{"formula": "K2SrSn4", "sg": "Cmc21", "xc": "DFT-r2SCAN", "crystallographic density Dx [g/cc]": 4.01, "cohesive energy of the solid [eV per atom]": 2.75}
{"formula": "monoclinic Na2NiOsO6 (sodium nickel osmium oxide)", "sg": "P2_1/c", "xc": "r2SCAN+U", "heat of formation [eV per atom]": -1.44}
{"formula": "rhombohedral intermetallic LuSc2Pt4In", "sg": "R3m", "xc": "DFT-r2SCAN", "bulk elastic modulus [GPa]": 139}
{"formula": "orthorhombic intermetallic NbTaMo2", "sg": "Cmmm", "xc": "DFT (LDA)", "electronic density of states near the Fermi level (within about 0.2 eV) [states/eV per atom]": 0.634, "directionally averaged bare plasma frequency [eV]": 7.815, "(ρλ)_avg over directions [10⁻¹⁶ Ω m²]": 6.863}
{"formula": "tetragonal Hf2GeSiO8", "sg": "I-4", "xc": "AM05", "theoretical E_gap [eV]": 4.44}
{"formula": "rock-salt ZnO", "sg": "Fm-3m", "lab value": "ZnO (P63mc): band gap = 3.37 eV (powder, 10 K, photoluminescence)", "xc": "DFT-PBEsol", "theoretical E_gap [eV]": 0.81}
{"formula": "aluminum-doped 4H-SiC with a doping concentration of 10^17.8 cm⁻³, grown at 1875 °C, an anion share of 1 and a hydrogen pressure of 10^−1.7 bar", "xc": "HSE06 defect energies in mass action", "remark": "hydrogen from H2 or its compound with the anion, whichever gives it the lower chemical potential", "log₁₀ of the free-hole density nh in cm⁻³": 16.91, "log10 of the compensating charge density in e/cm³": 12.85, "supersaturation expressed as a chemical potential difference [eV]": -1.55}
{"formula": "monoclinic TaO2(ClO2)", "sg": "P2_1", "case": "temperature: 300", "xc": "self-consistent phonons (a learned potential corrected by PBEsol, on DFT's structure as the potential relaxed it when warm)", "static ω_min in the superlattice (300 K, SCPH, PBEsol-corrected MLIP) [cm⁻¹]": 27, "static frequency of the softest cell-doubling phonon at 300 K (SCPH, PBEsol-corrected potential) [cm⁻¹]": 27, "lowest optical phonon frequency at Γ in the static limit at 300 K from SCPH with a PBEsol-corrected interatomic potential [cm⁻¹]": 38, "static frequency of the lowest zone-centre optic mode, provided it is polar, at 300 K from SCPH using a potential corrected to PBEsol [cm⁻¹]": 38, "anharmonicity score σ^A at T = 300 K from SCPH using an ML potential corrected to PBEsol": 0.29, "V_atom (300 K, SCPH, PBEsol-corrected machine-learned force field) [A^3/atom]": 14.78}
{"formula": "zinc-blende CdO", "lab value": "CdO (phase not stated): band gap = 0.84 eV (low-temperature data where available)", "xc": "LAK", "theoretical largest spacing between adjacent energy levels near the Fermi level [eV]": 0.209, "theoretical energy of the lowest unoccupied state relative to the highest occupied state [eV]": 0.209}
{"formula": "cubic intermetallic Li3Cu", "sg": "Pm-3m", "xc": "DFT-r2SCAN", "crystallographic density Dx [g/cc]": 2.31, "decomposition energy (negative if stable) [meV/atom]": 97, "cohesive energy of the solid [eV per atom]": 2.08, "electronic density of states at the Fermi level N(EF) [per eV per atom]": 0.33}
{"formula": "monoclinic Li2Al2SeSCl4", "sg": "Cc", "xc": "DFT-HSE06", "theoretical E_gap [eV]": 5.31}
{"formula": "MgIn2Se2S2", "sg": "R-3m", "xc": "DFT-r2SCAN", "heat of formation [eV per atom]": -1.00}
{"formula": "cubic Mg3ZnO4 (magnesium zinc oxide)", "sg": "Pm-3m", "case": "+2% biaxial strain in the (001) plane, other dimensions held", "xc": "DFT-PBE", "softest optical mode frequency at q = 0 (negative if unstable) [cm⁻¹]": 162.7}
{"formula": "orthorhombic Rb2MoRu3As4 (rubidium molybdenum ruthenium arsenide)", "sg": "C222", "xc": "DFT-r2SCAN", "rigidity modulus [GPa]": 15, "Young's modulus E [GPa]": 39}
{"formula": "monoclinic NiCrO(AsO4)", "sg": "C2/c", "xc": "r2SCAN+U", "heat of formation [eV per atom]": -1.69}
{"formula": "Zn2C", "sg": "Pnnm", "case": "Co substituting for Zn, 1 in 16", "xc": "AM05", "electronic density of states near the Fermi level (within about 0.4 eV) [states/eV per atom]": 0.200}
{"formula": "K3TlO2", "sg": "Imm2", "case": "temperature: 300", "xc": "Boltzmann equation in r2SCAN", "κl,avg (300 K, phonon BTE, r2SCAN) [W m-1 K-1]": 0.94}
{"formula": "triclinic Rb3(NO2)Br2", "sg": "P1", "case": "gap: HSE06, wavelength: 589, thickness: 500", "xc": "r2SCAN+rVV10", "theoretical Kane parameter Ep for the transition across the lowest direct bandgap [eV]": 0.02}
{"formula": "monoclinic IrTeCl", "sg": "P2_1/m", "xc": "r2SCAN+D4", "crystallographic density Dx [g/cc]": 8.16}
{"formula": "tetragonal NaBaH3 (sodium barium hydride)", "sg": "I4/mcm", "xc": "derived from G0W0 with the Bethe-Salpeter equation (from r2SCAN)", "theoretical absolute offset of the optical energy gap from 3.9 eV [eV]": 0.14}
{"formula": "GaAl3O6", "sg": "R3", "case": "on the lattice of ScAl3O6", "xc": "DFT-PBEsol", "static dielectric constant ε0": 12.8}
{"formula": "TiNb2Ru3As3", "sg": "Amm2", "xc": "DFT-PBEsol", "crystallographic density Dx [g/cc]": 9.40, "electronic density of states at the Fermi level N(EF) [per eV per atom]": 0.85}
{"formula": "B2AsSb", "sg": "P-4m2", "case": "-2.25% biaxial strain in the (001) plane", "xc": "PET-OMAD-S+D3(BJ) (machine-learned potential)", "atomic volume [A^3/atom]": 14.8}
{"formula": "trigonal B2SeS", "sg": "P3m1", "xc": "optB88-vdW", "atomic volume [A^3/atom]": 15.2}